- SrAu2Bi (Fm-3m): r²SCAN+rVV10 real part of the dielectric function at 633 nm -11, ε″(633 nm) 11
- Hf$_5$Ge$_4$ (Pnma), temperature: 300 K: r2SCAN (remark: metallic, and in good metals electrons carry most of the heat; the lattice part leaves out scattering by electrons, so may be too high) κ$_{lat}$ (a axis) 3.6 W/mK, κ$_L$ along b 3.4 W/mK, c-axis lattice thermal conductivity 3.4 W/mK
- Cd$_4$Te$_3$S (Pmm2): perturbation theory (r²SCAN) high-frequency dielectric constant ε$_∞$ used in the AMSET calculation 7.1
- AgCuHgSiS$_4$ (I$\bar{4}$), H at an interstitial site: HSE06 (remark: further charges may be stable) (-1/+1) transition level above the valence band 1.44 eV, (-1/+1) transition level below the conduction band 0.02 eV
- Ca$_2$MgN (R$\bar{3}$m): r2SCAN ρ$_{ph}$(300 K) along the best-conducting direction (r2SCAN, SOC-corrected where applicable) 13.09 μΩ·cm, phonon-limited resistivity–density product at 300 K 40.1 μΩ cm g/cm³
- KNa$_2$Ag$_3$P$_2$ (R$\bar{3}$m): r²SCAN shifted to the HSE06 gap zero-frequency electronic refractive index 3.04, high-frequency dielectric constant ε$_∞$ 9.25, 589 nm refractive index 3.61, Δn(λ → ∞) 0.390, birefringence value (Δn) at λ = 589 nm 0.553, photon energy at which the direct absorption coefficient reaches 1 μm⁻¹ 1.25 eV
- Mg2Sn2As3P (C2), electrons: HSE06 + spin-orbit coupling Seebeck coefficient at 600 K and a carrier concentration of 1e+18 cm⁻³ -313 μV/K, Seebeck coefficient at 600 K and a carrier concentration of 1e+19 cm⁻³ -140 μV/K, Seebeck coefficient at 600 K and a carrier concentration of 1e+20 cm⁻³ -81 μV/K
- RaNb$_2$Xe$_5$F$_{22}$ (Fmmm): r2SCAN main component V$_{zz}$ of the EFG tensor at Ra 14.4 ×10²¹ V/m², (V$_{xx}$ − V$_{yy}$)/V$_{zz}$ at the Ra site 0.10, main component V$_{zz}$ of the EFG tensor at Nb 3.10 ×10²¹ V/m², (V$_{xx}$ − V$_{yy}$)/V$_{zz}$ at the Nb site 0.01, magnitude of the Nb quadrupole coupling constant 24.0 MHz, highest pure quadrupole resonance frequency of niobium 3.99 MHz
- CsPbBiI$_6$ (P312): r²SCAN+rVV10 energy above hull (E$_{hull}$) 57 meV per atom, atomization energy per atom 2.52 eV atom⁻¹, crystal density 4.78 g/cc, energy of formation including the spin-orbit interaction -0.768 eV atom⁻¹
- RbFeSe$_2$ (C2/c): r2SCAN E$_{form}$ -0.90 eV atom⁻¹
- La$_3$CuSnS$_7$ (P6$_3$): r2SCAN (remark: signs depend on the cell's orientation) electronic EO coefficient r$_{33}$^el -0.27 pm/V, electronic EO coefficient r$_{13}$^el 0.54 pm/V, electronic EO coefficient r$_{51}$^el 0.56 pm/V, electronic EO coefficient r$_{41}$^el 0.00 pm/V
- TlAlP$_4$O$_{12}$ (C2/m): r2SCAN main component V$_{zz}$ of the EFG tensor at Tl 4.32 ×10²¹ V/m², (V$_{xx}$ − V$_{yy}$)/V$_{zz}$ at the Tl site 0.66, main component V$_{zz}$ of the EFG tensor at Al -1.05 ×10²¹ V/m², (V$_{xx}$ − V$_{yy}$)/V$_{zz}$ at the Al site 0.41, magnitude of the Al quadrupole coupling constant 3.73 MHz, highest pure quadrupole resonance frequency of aluminum 1.08 MHz
- Ti$_5$RuIr$_4$ (P4/mmm): r2SCAN distance between the nearest titanium and iridium atoms 2.68 Å, distance between the nearest titanium and ruthenium atoms 2.68 Å
- Hf$_2$ZrNi$_4$Ge$_4$ (Immm): r2SCAN L* 76, CIELAB a* (+ red, − green) -2, b* 3, metric chroma C*$_{ab}$ 3
- BaLaAl (Imm2): r2SCAN magnetization M 0.00 μB/atom
- Sr$_3$TiFe$_2$O$_9$ (P4/mmm), under uniaxial strain of +0.8% in the [110] direction: PET-OMat-S (machine-learned potential) atomic volume 12.1 Å³/atom
- FeB$_2$ (Pmmn): r2SCAN atomic volume 7.6 Å³/atom [experimental value: FeB2 (P6/mmm): volume = 8.12 Å³/atom (diffraction)]
- amorphous Zr83W17 oxide: r²SCAN+rVV10 (remark: a learned potential made the glass; this method failed its lab check; its conductivities tend to be low) κ$_{AF}$(100 K) 0.441 W/mK, κ$_{AF}$(150 K) 0.621 W/mK, κ$_{AF}$(200 K) 0.750 W/mK, κ$_{AF}$(250 K) 0.842 W/mK, κ$_{AF}$(400 K) 0.989 W/mK, κ$_{AF}$(500 K) 1.04 W/mK
- CuV$_2$F$_{12}$ (P$\bar{1}$): r²SCAN+rVV10 site-resolved magnetic moment (Cu) 0.78 μB
- Cu$_2$FeS$_3$ (Imm2): r2SCAN E$_{form}$ -0.44 eV atom⁻¹
- Cs$_3$NpCl$_6$ (C2/m): r²SCAN+rVV10 shifted to the HSE06 gap zero-frequency electronic refractive index 1.60, high-frequency dielectric constant ε$_∞$ 2.56, 589 nm refractive index 1.62, Δn(λ → ∞) 0.016, birefringence value (Δn) at λ = 589 nm 0.019, constringence 45
- PdPtAuAl (P4mm): r2SCAN main component V$_{zz}$ of the EFG tensor at Pd 2.63 ×10²¹ V/m², (V$_{xx}$ − V$_{yy}$)/V$_{zz}$ at the Pd site 0.00, magnitude of the Pd quadrupole coupling constant 42.0 MHz, highest pure quadrupole resonance frequency of palladium 12.6 MHz, main component V$_{zz}$ of the EFG tensor at Al -0.66 ×10²¹ V/m², (V$_{xx}$ − V$_{yy}$)/V$_{zz}$ at the Al site 0.00
- HgSnSe (R3m): r²SCAN+rVV10 rate of change of the band gap with pressure -397 meV/GPa, theoretical dE_g/d ln V 4.83 eV, theoretical volume deformation potential of the minimum direct band gap 4.20 eV, bulk modulus B 12.2 GPa
- La$_2$MgS$_4$ (Pnma): r²SCAN+rVV10 conduction-band density-of-states effective mass 1.3 m₀, effective density of states in the conduction band at 300 K 3.9e+19 cm^-3, energy distance from the lowest conduction band to the next 0.00 eV, hole mass 2.5 m₀, m*$_{DOS}$,h 5.1 m₀, VB effective density of states at 300 K 2.9e+20 cm^-3
- KAcSnO4 (I4mm): HSE06 theoretical bandgap 4.55 eV
- Sr4Ag2Mn3O8Se2 (I4/mmm): r2SCAN magnetization 0.46 T, spin polarization ratio at the Fermi level 100 %
- LaIrIn4 (Cmcm): r2SCAN real part of the dielectric function at 633 nm -4.5, ε″(633 nm) 20
- WAlB (Cmcm): r²SCAN+rVV10 K$_0$ 248 GPa
- CrSe$_2$ (P$\bar{3}$m1), neutral vacant Se site, Se-rich regime: r²SCAN+rVV10 E$_f$ 1.42 eV
- Co2RuIr (I-4m2): r2SCAN distance between the nearest cobalt and iridium atoms 2.59 Å, distance between the nearest cobalt and ruthenium atoms 2.59 Å
- KAsF$_6$ (R$\bar{3}$), under uniaxial strain of +1.5% in the [0001] direction: GLLB-SC theoretical bandgap 9.48 eV
- Au$_4$SnP$_{10}$ (R3m): HSE06 + spin-orbit coupling Seebeck coefficient S$_a$ of the undoped material at 300 K 13 μV/K, Seebeck coefficient S$_a$ of the undoped material at 600 K 17 μV/K, Seebeck coefficient S$_a$ of the undoped material at 900 K 12 μV/K, S$_c$ (undoped, 300 K) -28 μV/K, S$_c$ (undoped, 600 K) -51 μV/K, S$_c$ (undoped, 900 K) -69 μV/K